First-principles data

With HSE, we obtain for ilmenite-type O3TiZn in R-3 (+1% biaxial strain parallel to (0001)) a lattice constant a of 5.124 Å, a lattice constant c of 13.82 Å, a density of 5.112 g/cm³, a mean distance to the nearest neighbour of 1.909 Å, a shortest distance from O to its first shell of neighbours of 1.876 Å and a longest distance from O to its first shell of neighbours of 2.261 Å. In experiments on unstrained O3TiZn (R-3), a = 5.078, c = 13.924 Å (single crystal, single-crystal X-ray diffraction). In experiments on unstrained O3TiZn (R-3), the density is 5.16 g/cm³.

Calculations on MoN5Ta2W2 in P-6m2 with r²SCAN yield a lattice constant a of 2.898 Å.

Calculations on I6Rb2Ru in Fm-3m with r²SCAN yield a lattice constant a of 11.32 Å, a density of 4.737 g/cm³ and a mean distance to the nearest neighbour of 2.996 Å.

Calculations on Nb2WB6 in R-3m with r²SCAN yield a lattice constant a of 5.320 Å, a lattice constant c of 9.981 Å, a density of 8.847 g/cm³ and a mean distance to the nearest neighbour of 1.967 Å.

Calculations on C11b CuHf2 with OFR2 yield a lattice constant a of 3.142 Å and a lattice constant c of 11.038 Å. When it is measured, a = 3.164, c = 11.153 Å (C11b).

Calculations on orthorhombic LaO3Ti in Pnma with r²SCAN yield a lattice constant a of 5.611 Å, a lattice constant b of 7.892 Å, a lattice constant c of 5.562 Å, a density of 6.332 g/cm³, a mean distance to the nearest neighbour of 2.102 Å and a shortest distance from La to its first shell of neighbours of 2.471 Å. Experimentally, it has a = 5.634, b = 5.616, c = 7.915 Å (orthorhombic perovskite, GdFeO3-type, 293 K, Pbnm setting, high-resolution neutron powder diffraction, on the paper's own axes).

With r²SCAN, we obtain for Co5RuW2 in Amm2 (under uniaxial strain of +1.5% in the [010] direction) a lattice constant a of 4.097 Å, a lattice constant b of 5.222 Å, a lattice constant c of 8.869 Å, a density of 13.36 g/cm³, a mean distance to the nearest neighbour of 2.501 Å and a shortest distance from W to its first shell of neighbours of 2.499 Å.

Calculations on O11SrTa2V2 in Cm with r²SCAN yield a lattice constant a of 9.527 Å, a lattice constant b of 5.549 Å and a lattice constant c of 9.514 Å.

Calculations on alpha-HgS with r2SCAN+D3(BJ) yield a lattice constant a of 4.184 Å, a lattice constant c of 9.556 Å, a density of 7.999 g/cm³, a mean distance to the nearest neighbour of 2.388 Å, a shortest distance from Hg to its first shell of neighbours of 2.388 Å and a longest distance from Hg to its first shell of neighbours of 2.388 Å. Measurements on it find a = 4.149, c = 9.495 Å (α, cinnabar) and a density of 8.09 g/cm³ (vermilion).

With r²SCAN, we obtain for As4B2In3P in Imm2 a lattice constant a of 3.809 Å, a lattice constant b of 3.841 Å, a lattice constant c of 29.22 Å, a density of 5.413 g/cm³ and a mean distance to the nearest neighbour of 2.337 Å.

Calculations on Cd2Sn2P3Sb in C2 with r²SCAN yield a lattice constant a of 13.33 Å, a lattice constant b of 6.060 Å, a lattice constant c of 6.122 Å, a density of 5.087 g/cm³, a mean distance to the nearest neighbour of 2.577 Å and a β of the conventional cell of 116.6 °.

Calculations on CoPS3 in C2/m with r2SCAN+rVV10 yield a lattice constant a of 5.733 Å, a lattice constant b of 9.918 Å, a lattice constant c of 6.408 Å, a density of 3.552 g/cm³, a mean distance to the nearest neighbour of 2.115 Å and a β of the conventional cell of 107.3 °. Experimentally, it has a = 5.844, b = 10.127, c = 6.562 Å (monoclinic C2/m, diffraction, on the paper's own axes).